Crystal, Symmetry, System, Method, Remark, Result, lab value
Sc2Ge2S5, #164, "isolated sheet, 1L", LDA, -, energy of cleavage 0.16 J/m^2, -
Ti2RuMo, #123, -, PBEsol, -, cell volume per atom 14.7 Å3/atom, -
Ti2SiAs3, #115, -, "phonons alone in PBEsol, at 300 K", -, electron λ_mfp(300 K) 7.5 nm, -
TaAs2, #139, -, PBEsol, -, D(E) averaged from about 0.2 eV below to about 0.2 eV above E_F 0.439 states/eV per atom; mean magnitude of the group velocity on the Fermi surface 9.001 10⁵ m/s; VRH shear modulus G 92.04 GPa; Young's modulus (Voigt–Reuss–Hill average) 231.5 GPa; stiffness matrix element C11 273.0 GPa; stiffness matrix element C12 121.2 GPa, -
(S2F3)(AsF6), #4, -, r2SCAN+D4, -, cell volume per atom 15.3 Å3/atom, -
HfSSe, P-3m1, -, rev-vdW-DF2, -, VRH shear modulus G 25.78 GPa; Young's modulus (Voigt–Reuss–Hill average) 62.50 GPa; stiffness matrix element C11 127.8 GPa; stiffness matrix element C12 23.89 GPa; stiffness matrix element C13 8.97 GPa, -
ordered InTe0.5Se0.5, #186, "isolated sheet, 1L", LDA, -, energy of cleavage 0.16 J/m^2, -
SiC, P3m1, -, PBEsol, -, "lowest q = 0 optical phonon frequency ν_opt (minus sign if imaginary) 163.2 cm-1; mean phonon thermal conductivity κ_ph at a temperature of 300 K 402.5 W m-1 K-1; κ_L (⊥ c, 300 K) 434.9 W m-1 K-1; lattice thermal conductivity in the c direction at 300 K 337.9 W m-1 K-1; average lattice thermal conductivity of the isotopically pure crystal at 300 K 454.8 W m-1 K-1", "SiC (6H, P63mc): thermal conductivity = 490 W/(m K) (single crystal, in the basal plane, 300 K, high purity), thermal conductivity = 273 W/(m K) (single crystal, along c, 300 K, semi-insulating); SiC (phase not stated): thermal conductivity = 5 W/(cm K)"
Al2SiO5, P21/m, -, r2SCAN, -, formation energy from the elements -3.19 eV per atom, "Al2SiO5 (sillimanite, Pnma): formation enthalpy = -2586.1 kJ/mol (298 K, assessed for consistency with phase equilibria)"
AlBO3, Pbca, -, r2SCAN0, -, calculated direct band gap 10.03 eV; density 3.76 g/cm3; E_hull (compound itself excluded from the hull) 38 meV atom⁻¹, -
Ca2(NO3)(OH)3, #189, -, "crystal optics for second-harmonic generation (r2SCAN's bands, shifted to HSE06's gap)", -, minimum phase-matchable second-harmonic wavelength λ_SH 268 nm; birefringence at a wavelength of 1064 nm 0.085, -
CuZnP, F-43m, -, r2SCAN, -, cell volume per atom 14.9 Å3/atom, -
AgInTe2, #115, -, r2SCAN+rVV10, -, magnetic moment per atom 0.00 Bohr magnetons per atom, -
K3VS4, #36, -, r2SCAN+rVV10, -, density 2.26 g/cm3; E_hull (compound itself excluded from the hull) 36 meV atom⁻¹; E_coh 3.86 eV per atom, -
Li2MgPb3, #65, -, "r2SCAN, for the best-conducting or the mean polarisation", -, lowest plasmon energy ħω_p (highest-conductivity or averaged polarization) 3.16 eV, -
Ni3Fe3Nb2O12, #1, -, r2SCAN, -, calculated direct band gap 0.40 eV, -
Ni3Hf2S2, R-3m, -, PET-OMat-S (machine-learned potential), without LO-TO splitting, top zone-centre optical mode 338 cm-1, -
WMo2S6, #63, -, r2SCAN+rVV10, -, density 5.79 g/cm3; E_hull (compound itself excluded from the hull) -2 meV atom⁻¹; E_coh 5.29 eV per atom, -
LiCaP7, #19, -, r2SCANh, -, magnetic moment per atom 0.00 Bohr magnetons per atom, -
CsCl-type MgRh, Pm-3m, -, PBEsol, -, bulk modulus K 129 GPa, -
D024 ZrPd3, -, -, PBE, -, cell volume per atom 16.3 Å3/atom, volume = 15.74 Å³/atom (diffraction)
Li6Sb, #71, -, PBE, -, density 2.01 g/cm3; E_hull (compound itself excluded from the hull) 152 meV atom⁻¹; E_coh 1.98 eV per atom; Fermi-level density of states 0.34 per eV per atom, -
Cu, Fm-3m, -, LDA, -, D(E) averaged from about 0.2 eV below to about 0.2 eV above E_F 0.276 states/eV per atom; mean magnitude of the group velocity on the Fermi surface 11.57 10⁵ m/s; VRH shear modulus G 70.52 GPa; Young's modulus (Voigt–Reuss–Hill average) 189.4 GPa; stiffness matrix element C11 248.5 GPa; stiffness matrix element C12 176.7 GPa, "shear modulus = 46.4 GPa (polycrystal, 293 K, annealed electrolytic copper), Young's modulus = 117 GPa (bulk material), C11 = 168 GPa (fcc, single crystal, 298 K), C12 = 125 GPa (fcc)"
rocksalt NaF, -, P = 4.5 GPa, PBEsol, -, unit cell dimension a 4.519 Å; density 3.022 g/cm3; mean distance to the closest neighbouring atom 2.260 Å; shortest center-to-vertex distance in the Na coordination polyhedron 2.260 Å; maximum first-shell Na–neighbour separation r_max 2.260 Å; volume change -7.166 %, "NaF (rock salt, Fm-3m) at ambient pressure: a = 4.624 Å; NaF (villiaumite, cubic, Fm-3m) at ambient pressure: density = 2.79 g/cm³"
Ti2SnC MAX phase, P63/mmc, -, PBEsol, -, ab-plane electron-phonon resistivity at 300 K 10.91 micro-ohm cm; phonon resistivity ρ_ph parallel to c at T = 300 K 24.76 micro-ohm cm; electron-phonon coupling strength λ 0.247; electron MFP at 300 K 10.57 nm, -
VTiSi4, F222, on the lattice of HfTiSi4, PBE, -, calculated band gap E_g 0.00 eV, -
EuScO3, R3c, -, PBEsol, -, PBEsol bandgap without the f bands for the valence state in the Hubbard-I approximation 4.3 eV, -
NiTe2, #15, -, r2SCAN+rVV10, -, total (electronic + ionic) dielectric constant 23.9, -
LiSr2NCl2, #164, -, "r2SCAN with independent particles and HSE06's gap, where absorption reaches 1 per μm", -, photon energy at α = 1 × 10⁴ cm⁻¹ 3.23 eV, -
Cs3Ag3As2, #166, -, PBEsol, -, density 5.71 g/cm3, -
CaMg2Sn2, #139, -, "r2SCAN, from the optical spectrum", -, Drude plasma energy ħω_p 6.58 eV, -
NaCoO2, #122, -, r2SCAN+U, -, site magnetic moment (max.) 2.75 μ_B; volume magnetization μ_0M 0.00 T; min(E_non-FM) − E_FM -181 meV per magnetic atom, -